Computed values

| compound | symmetry | system | experiment | theory | remark | cell volume per atom [Å³/atom] |
|---|---|---|---|---|---|---|
| F₆IrNa₂ | P3̄1m, trigonal | at 10 GPa | - | LDA | doubtful: it relaxed to a cell whose proportions differ from the given one's by over 8% | 11 |
| Al₂N₄SnZn | Pm, monoclinic | -1% biaxial strain in the (001) plane | - | PBEsol | - | 12 |
| GeLaNi₄ | Cmmm, orthorhombic | - | - | PET-OMat-S (machine-learned potential) | - | 15 |
| NaRhSe₂ | P3̄m1, trigonal | - | - | PET-OMat-S (machine-learned potential) | - | 21 |
| Co₂Mg₄Pd₅Sb₄ | P4̄2m, tetragonal | - | - | r²SCAN | - | 17 |
| CaUGe2O7 | C2 | - | - | r2SCAN+U | - | 15 |
| B₂O₆SrTh | R3̄, rhombohedral | - | - | r²SCAN | - | 14 |
| NaO₆OsSiSr | F4̄3m, cubic | - | - | HSE06 | - | 10 |
| Bi₂O₄V | C2/c, monoclinic | - | - | r2SCAN+U+rVV10 | - | 17 |
| BePSSc | P3m1, trigonal | - | - | r2SCAN+rVV10 | - | 17 |
| Ca2Ni7ZnAs3 | I-4m2 | - | - | r²SCAN | - | 15 |
| B1 AsIn | - | - | AsIn (F-43m): volume 27.79 Å³/atom (diffraction) | r²SCAN | - | 23 |
| Ge₂S₃ | Pnma, orthorhombic | - | - | r2SCAN+rVV10 | - | 21 |
| BiGdSr | I4/mmm, tetragonal | - | - | r2SCAN+rVV10 | - | 35 |
| Al₃InN₆Y₂ | P1, triclinic | - | - | PET-OMAD-S (machine-learned potential) | - | 13 |
| BiF₅Mg | C2/c, monoclinic | - | - | r²SCAN | - | 15 |
| BaH₈Mg₂Os | P4₂/mmc, tetragonal | - | volume 11.25 Å³/atom (diffraction) | r²SCAN | - | 11 |
| cubic NTa | - | - | NTa (P6/mmm): volume 11.31 Å³/atom (diffraction) | r2SCAN-L | - | 11 |
| chalcopyrite As₂BeGe | - | - | - | r²SCAN | - | 20 |
| Al₅Cs₂Ru₁₂Sb₂Zr₉ | P4̄m2, tetragonal | - | - | r²SCAN | - | 20 |
| SrCa5O6 | C2/m | -1.5% biaxial strain in the (001) plane | - | N12 | - | 14 |
| CHfNTi | R3m, rhombohedral | - | - | r²SCAN | - | 11 |
| I₂Pb₃Se₂ | C2/m, monoclinic | - | - | r2SCAN+rVV10 | - | 36 |
| Mn2Fe4CoNi4Pd | Pmm2 | - | - | PBEsol | - | 11 |
| CaFe₂O₁₀P₂ | Fddd, orthorhombic | - | - | r2SCAN+U | - | 11 |
| GaN₅Zr₃ | P6₃/mmc, hexagonal | - | - | r²SCAN | - | 13 |
| O₂₄P₆TiV₃ | R3, rhombohedral | - | - | r2SCAN+U | - | 13 |
| Br₈InMn₂Tl | C2/m, monoclinic | - | - | r2SCAN+U+rVV10 | - | 32 |
| Ge₅STe₄ | R3̄m, rhombohedral | - | - | PBEsol | - | 24 |
| Ti3GeO7 | P21/m | - | - | r²SCAN | - | 12 |
| Al₂Ga₃Y | P3̄m1, trigonal | - | - | PBEsol | - | 18 |
| Au₂PrSi₂ | I4/mmm, tetragonal | - | volume 18.87 Å³/atom (diffraction) | r²SCAN | - | 19 |